First-principles data

According to r2SCAN+rVV10, Tl3Pu2HfSe6 (space group C2/m) has a formation energy from the elements of -1.3 eV/atom.
According to DFT (r2SCAN), Pb5SnS4Se2 (space group P-3m1) has a formation energy from the elements of -0.6 eV/atom.
At the DFT (r2SCAN) level, In5GaAs2Sb4 (space group C2) shows a formation energy from the elements of -0.3 eV/atom.
At the r2SCAN-L level, Ti4IrPt (space group P4/mmm) shows a formation energy from the elements of -0.7 eV/atom.
According to DFT (r2SCAN), BaBiO3 (space group R-3) has a formation energy from the elements of -1.9 eV/atom.
At the r2SCAN+U level, V4O5F7 (space group P1) shows a formation energy from the elements of -2.8 eV/atom.
According to DFT (r2SCAN), perovskite KMgH3 has a formation energy from the elements of -0.4 eV/atom.
At the DFT (r2SCAN) level, W6ZnSi (space group Pm-3) shows a formation energy from the elements of 0.0 eV/atom.
At the DFT (r2SCAN) level, a random solid solution of Nb1.5V0.5CAs (space group P63/mmc) shows a formation energy from the elements of -0.7 eV/atom.
At the DFT (PBEsol) level, SrRuAl2 (space group Cmcm) shows a formation energy from the elements of -0.3 eV/atom.
According to N12, MgHg4Se2Te3 (space group I-4m2) has a formation energy from the elements of -0.2 eV/atom.
At the DFT (r2SCAN) level, ordered CaCuAs0.5Sb0.5 (space group Pmma) shows a formation energy from the elements of -0.9 eV/atom.
According to DFT (r2SCAN), GdAgOTe (space group P4/nmm) has a formation energy from the elements of -2.0 eV/atom.
At the DFT (r2SCAN) level, Sc3BiAsO (space group P21/m) shows a formation energy from the elements of -1.8 eV/atom.
At the DFT (r2SCAN) level, Pd4SnB (space group Cmc21) shows a formation energy from the elements of -0.3 eV/atom.
At the rVV10 level, aragonite-type SrCO3 shows a formation energy from the elements of -2.4 eV/atom. In the lab, it shows a formation enthalpy of -1233 kJ/mol (powder, 298.15 K, acid solution calorimetry).